Computed values

[r²SCAN] RhNi₃Ca₂Sb₄ (space group P-4m2, No. 115): E above hull = 30 meV atom⁻¹, cohesive energy E_c = 3.95 eV atom⁻¹, electronic DOS g(E_F) = 0.63 per eV per atom, band value of the electronic specific heat coefficient = 14.9 mJ/(mol K²), crystallographic density D_x = 6.99 g/cm3, ΔH_f (incl. SOC) = -0.576 eV atom⁻¹
[r²SCAN] Ni₅Co₅Y₂ (space group Pmmm, No. 47): E above hull = 40 meV atom⁻¹, cohesive energy E_c = 4.77 eV atom⁻¹, electronic DOS g(E_F) = 0.67 per eV per atom, band value of the electronic specific heat coefficient = 19.1 mJ/(mol K²), crystallographic density D_x = 7.78 g/cm3
[r²SCAN] AlGa₄IrSc (space group P4/mmm, No. 123): E above hull = 64 meV atom⁻¹, cohesive energy E_c = 4.28 eV atom⁻¹, electronic DOS g(E_F) = 0.29 per eV per atom, band value of the electronic specific heat coefficient = 4.76 mJ/(mol K²), crystallographic density D_x = 7.59 g/cm3, ΔH_f (incl. SOC) = -0.542 eV atom⁻¹
[r2SCAN+rVV10] TiMnCs₂Se₄ (space group Fddd, No. 70): vibrational entropy S_vib at T = 50 K = 80.8 J/(mol K), vibrational entropy S_vib at T = 100 K = 168.0 J/(mol K), vibrational entropy S_vib at T = 200 K = 282.4 J/(mol K), vibrational entropy S_vib at T = 298 K = 356.0 J/(mol K), vibrational entropy S_vib at T = 600 K = 492.0 J/(mol K), vibrational entropy S_vib at T = 1000 K = 592.8 J/(mol K)
[r²SCAN] Ca8Au2Zn (space group Cm): E above hull = 68 meV atom⁻¹, cohesive energy E_c = 2.61 eV atom⁻¹, electronic DOS g(E_F) = 0.68 per eV per atom, band value of the electronic specific heat coefficient = 17.7 mJ/(mol K²), crystallographic density D_x = 3.62 g/cm3, ΔH_f (incl. SOC) = -0.353 eV atom⁻¹
[PET-OMAD-S (machine-learned potential)] Ta₂Ge (space group I4/mcm, No. 140): wavenumber of the lowest-lying optical phonon at the Brillouin zone centre (negative if imaginary) = 96.50 1/cm, linear CTE α_avg (300 K) = 7.416 10⁻⁶/K, thermodynamic Grüneisen parameter γ_th at 300 K = 1.833, isobaric heat capacity at 300 K = 71.70 J/(mol K), standard entropy at 298.15 K = 104.43 J/(mol K)
[r2SCAN+rVV10] Eu₂Sr₂As₂O (space group I4/mmm, No. 139): E above hull = 0.0 meV atom⁻¹, cohesive energy E_c = 4.44 eV atom⁻¹, electronic DOS g(E_F) = 0.08 per eV per atom, band value of the electronic specific heat coefficient = 1.26 mJ/(mol K²), crystallographic density D_x = 5.87 g/cm3
[PBEsol+DMFT] Ir₃Co₅Ti₈ (space group I4/mmm, No. 139): Sommerfeld coefficient γ = 99.38 mJ/(mol K²)
[r2SCAN+rVV10] RhY₆Sb₂ (space group P-62m, No. 189): E above hull = 9 meV atom⁻¹, cohesive energy E_c = 5.05 eV atom⁻¹, electronic DOS g(E_F) = 0.48 per eV per atom, band value of the electronic specific heat coefficient = 10.08 mJ/(mol K²), crystallographic density D_x = 6.00 g/cm3, ΔH_f (incl. SOC) = -0.882 eV atom⁻¹
[r²SCAN] SnZnSc₂ (space group P4/mmm, No. 123): E above hull = 99 meV atom⁻¹, cohesive energy E_c = 3.72 eV atom⁻¹, electronic DOS g(E_F) = 0.57 per eV per atom, band value of the electronic specific heat coefficient = 5.36 mJ/(mol K²), crystallographic density D_x = 5.57 g/cm3, ΔH_f (incl. SOC) = -0.523 eV atom⁻¹
[r2SCAN+rVV10] amorphous zirconium hafnium aluminum oxynitride (Zr₀.₄Hf₀.₃₉Al₀.₂₁O₁.₇₀₃N₀.₁₂₈) (remark: a learned potential made the glass): vibrational contribution to the entropy at 300 K = 2.21 k_B per atom, vibrational zero-point energy = 72.2 meV atom⁻¹
[r²SCAN] LaMgNi4 (space group F-43m): E above hull = 0.0 meV atom⁻¹, cohesive energy E_c = 4.28 eV atom⁻¹, electronic DOS g(E_F) = 0.63 per eV per atom, band value of the electronic specific heat coefficient = 8.94 mJ/(mol K²), crystallographic density D_x = 7.45 g/cm3; vs experimental value: Sommerfeld coefficient = 19.02 mJ/(mol K²) (with a slight excess of Mg, by thermal relaxation calorimetry, on a single crystal)
[r2SCAN, harmonic] Hf2ZrGeO8 (space group I-42m): ω_upper/ω_lower of the lowest phonon gap (r2SCAN, 1 if none) = 1, zero-point energy (r2SCAN) = 72.2 meV atom⁻¹, S_vib(298 K, r2SCAN) = 218 J/(mol K)
[PBEsol+DMFT] RhHf₅ (space group C2/m, No. 12), in the Ta₅Rh lattice: Sommerfeld coefficient γ = 16.476 mJ/(mol K²)
[PBEsol+DMFT] SnNi (space group P6₃/mmc, No. 194): Sommerfeld coefficient γ = 3.098 mJ/(mol K²)
[r²SCAN] PdMg₁₁Sr (space group C2/m, No. 12): E above hull = 25 meV atom⁻¹, cohesive energy E_c = 2.05 eV atom⁻¹, electronic DOS g(E_F) = 0.54 per eV per atom, band value of the electronic specific heat coefficient = 16.6 mJ/(mol K²), crystallographic density D_x = 2.52 g/cm3